Computed values

r2SCAN gives tetragonal Ba2Pt4Sn3Sr (P-4m2) a L* of 73, an a* value of 12, a CIE 1976 b* coordinate of 9 and a CIE 1976 a,b chroma of 15.
r2SCAN gives tetragonal NbRuV2 (P4/mmm) a position of the reflectivity dip of 420 nm and a R_min at the reflectivity dip of 57 %.
rVV10 gives monoclinic C4O6 (P21/c) (under 8 GPa pressure) a lowest zone-center optical phonon frequency (negative if imaginary) of -35.74 cm⁻¹.
r2SCAN+U gives hexagonal F29Fe9 (P63/m) an enthalpy of formation of -2.46 eV per atom.
r2SCAN+rVV10 predicts that bilayer VBr2 has a separation work of 0.206 J m-2, an interlayer shear force constant per unit area of 11.3 GPa/nm and a spacing between the closest atomic planes of the two layers of 3.220 angstrom.
r2SCAN+U+rVV10 gives trigonal Cl6CrNaPb (P-31c) a NN Cr–Cl separation of 2.37 angstrom, a NN Na–Cl separation of 2.82 angstrom and a NN Pb–Cl separation of 2.87 angstrom.
r2SCAN predicts that K5Ni4Fe2O16 (P-3m1) has a mean atomic volume of 15.3 Å3/atom.
r2SCAN predicts that the point defect Te_Si^× in rhombohedral PSi3Te4Y8 (R-3m) (32-atom supercell, referenced to the pure elements) has an energy of formation of -1.36 eV.
r2SCAN+rVV10 gives Tl8HgO4 (C2/m) an enthalpy of formation of -0.57 eV per atom.
r2SCAN predicts that orthorhombic NiPt (Pmmn) has a number of electrons in occupied 3d states per Ni atom of 8.7, a band center ε_3d − E_F of occupied Ni states of -2.18 eV, a number of electrons in occupied 5d states per Pt atom of 9.0 and a band center ε_5d − E_F of occupied Pt states of -3.75 eV.
r2SCAN gives tetragonal KP2Ru2 (I4/mmm) an ε_2^inter(3 eV) of 12 and an ε_2^inter(5 eV) of 6.6.
Experiment gives Sb2Se3 (Pnma) a volume of 27.09 Å³/atom (diffraction). HSE06+D3 gives antimonselite (antimony selenide) a mean atomic volume of 27.6 Å3/atom.